Computed values

We ran r2SCAN on NaNdS2 (No. 166) and found that its electron polaron coupling constant α is 1.94, its electron polaron binding energy is 73 meV, its effective mass of the electron polaron is 0.81 m_0 and its mean energy of the longitudinal polar phonons is 37 meV.
We ran r2SCAN on MgGaIO6 (No. 163) and found that its calculated electronic band gap is 3.12 eV.
We ran r2SCAN on Mn2RhSe4 (No. 8) and found that its mean onsite force constant of the manganese atoms is 85 N/m, its mean onsite force constant of the rhodium atoms is 187 N/m and its mean onsite force constant of the selenium atoms is 109 N/m.
We ran r²SCAN+rVV10 on a film of BaF2 (111) on Bi2GeTe4 (0001) and found that its work of interfacial separation is 0.301 J/m², its closest atomic contact across the interface is 3.49 Å and its interface dipole is -0.0533 eV.
When NbRhSn (No. 216) is calculated with r2SCAN, the average electron effective mass is 0.26 m_0.
When the BaMgPdAl (11-20) surface (No. 160) (film thickness 4.5 Å) is calculated with mBEEF (remark: doubtful: it includes the strain energy of another functional's geometry), the E_surf is 0.72 J/m².
When VNi14Zn (No. 123) is calculated with r2SCAN, the ρλ along the worst axis is 13.4 ×10⁻¹⁶ Ω m² and the degree of spin polarization of the current is 31 %.
When ScZrCoSi2 (C2/m) is calculated with r2SCAN, the bulk modulus is 142 GPa.
We ran r2SCAN on MgTiPt2Sb2 (No. 122) and found that its bulk modulus is 127 GPa.
We ran r2SCAN on the TmAlO3 perovskite (001) surface and found that its E_surf is 1.93 J/m².
We ran r2SCAN on CaTaAsO6 (No. 163) (absolute temperature 300 K) and found that its median vg (heat carriers, highest-κ direction) is 2.2 km s⁻¹ and its median phonon lifetime (heat-carrying modes, κ_max direction) is 9.6 ps.
We ran HSE06+D3 on CrCl3 (No. 12) (remark: D3 may have made this false) and found that its calculated smallest valence-to-conduction band separation at the same k-point is 3.95 eV. As measured, it has an optical gap of 3.1 eV (monoclinic layered, optical transmission).